DFT results

r²SCAN+U run on monoclinic vanadyl molybdate (Cm, no. 8) finished: calculated least direct gap = 1.33 eV; vs observed: VMoO5 (P4/n): band gap = 1.6 eV (photoacoustic spectroscopy)
HSE run on monoclinic Na3Er2SbTe6 (C2/m, no. 12) (remark: 4f levels left out) finished: calculated least direct gap = 2.42 eV, calculated band gap with spin-orbit coupling = 2.19 eV, calculated least direct gap with spin-orbit coupling = 2.25 eV
HSE run on monoclinic germanium arsenide finished: calculated least direct gap = 0.74 eV, calculated band gap with spin-orbit coupling = 0.73 eV; vs observed: band gap = 0.8 eV (monoclinic layered, single crystal, 77 K, scanning tunnelling spectroscopy)
HSE run on monoclinic RbCa(NH2)3 (C2/c, no. 15) finished: calculated least direct gap = 3.61 eV, calculated band gap with spin-orbit coupling = 3.48 eV
HSE run on tetragonal Cs2HgF4 (I4/mmm, no. 139) finished: calculated least direct gap = 5.30 eV, calculated band gap with spin-orbit coupling = 3.61 eV
HSE run on monoclinic Cs4Pu3Si4O17 (C2/m, no. 12) finished: calculated least direct gap = 1.22 eV
HSE run on Sr3Ce(CO3)3(PO4) (R3m) finished: calculated least direct gap = 4.75 eV
HSE run on triclinic CaTa4O10 (P1, no. 1) finished: calculated least direct gap = 1.12 eV
HSE run on cubic IrPSe (P2_13, no. 198) finished: calculated least direct gap = 2.73 eV, calculated band gap with spin-orbit coupling = 2.22 eV, calculated least direct gap with spin-orbit coupling = 2.69 eV
r²SCAN+U run on ludwigite-type Ni2CrO2(BO3) finished: calculated least direct gap = 3.22 eV
HSE run on monoclinic Ca2MnN3 (C2/c, no. 15) finished: calculated least direct gap = 1.78 eV
r²SCAN+rVV10 run on orthorhombic SrYAuTe3 (Pnma, no. 62) finished: calculated least direct gap = 0.94 eV, calculated band gap with spin-orbit coupling = 0.79 eV
HSE run on trigonal BaZn2P2 (P-3m1, no. 164) finished: calculated least direct gap = 1.61 eV, calculated band gap with spin-orbit coupling = 1.19 eV
HSE run on monoclinic C14H10Br2Cu2N4 (P2_1/c, no. 14) finished: calculated least direct gap = 1.90 eV, calculated band gap with spin-orbit coupling = 1.71 eV
HSE run on rhombohedral Ga3O3(PO4) (R3m, no. 160) finished: calculated least direct gap = 5.43 eV, calculated band gap with spin-orbit coupling = 5.43 eV
HSE run on tetragonal CoMnRuO6 (P4_2nm, no. 102) finished: calculated least direct gap = 0.82 eV
r²SCAN run on orthorhombic copper manganese arsenide (Pnma, no. 62) finished: calculated least direct gap = 0.16 eV
r²SCAN+rVV10 run on triclinic InSe3 (P1, no. 1) finished: calculated least direct gap = 0.51 eV
HSE run on orthorhombic Tl2BaCeCl8 (Pmmm, no. 47) finished: calculated least direct gap = 1.12 eV, calculated band gap with spin-orbit coupling = 0.98 eV, calculated least direct gap with spin-orbit coupling = 1.00 eV
HSE run on orthorhombic Cs2CaZnAs2 (Ibam, no. 72) finished: calculated least direct gap = 1.93 eV, calculated band gap with spin-orbit coupling = 1.61 eV
HSE run on monoclinic Ag2AuNpO6 (C2/m, no. 12) finished: calculated least direct gap = 1.59 eV, calculated band gap with spin-orbit coupling = 1.43 eV, calculated least direct gap with spin-orbit coupling = 1.56 eV
r²SCAN+rVV10 run on rhombohedral ordered Ba0.5Sr0.5InCl3 (R3, no. 146) finished: calculated least direct gap = 3.63 eV
HSE run on monoclinic CsBi(CO3)2 (C2/c, no. 15) finished: calculated least direct gap = 5.74 eV
HSE run on K2LiPuBr6 (P21/c) finished: calculated least direct gap = 3.46 eV
HSE run on orthorhombic SnVO4 (Cmmm, no. 65) finished: calculated least direct gap = 2.90 eV, density = 5.98 g/cm³, energy above competing phases = 25 meV/atom
HSE run on monoclinic LiMoO2(AsO4) (P2_1, no. 4) finished: calculated least direct gap = 4.05 eV, calculated band gap with spin-orbit coupling = 4.05 eV
HSE run on monoclinic Pb4O2SCl2 (C2/m, no. 12) finished: calculated least direct gap = 2.41 eV, calculated band gap with spin-orbit coupling = 2.08 eV, calculated least direct gap with spin-orbit coupling = 2.16 eV
HSE run on tetragonal BaSr2AsN (P4/mmm, no. 123) finished: calculated least direct gap = 0.50 eV, calculated band gap with spin-orbit coupling = 0.50 eV, calculated least direct gap with spin-orbit coupling = 0.50 eV
HSE run on CaAlSiO4F (C2/c) finished: calculated least direct gap = 7.27 eV
r²SCAN+rVV10 run on orthorhombic germanium diselenide (Pmc2_1, no. 26), spin polarisation off finished: calculated least direct gap = 0.83 eV; vs observed: GeSe2 (P21/c): band gap = 2.5 eV (crystalline)
HSE run on SrSO4 (P21/c) finished: calculated least direct gap = 8.09 eV, density = 3.87 g/cm³, energy above competing phases = 13 meV/atom; vs observed: SrSO4 (celestine, Pnma): density = 3.971 g/cm³ (299 K)
r²SCAN+rVV10 run on monoclinic C14H12BBrN2O2 (C2/m, no. 12) finished: calculated least direct gap = 2.87 eV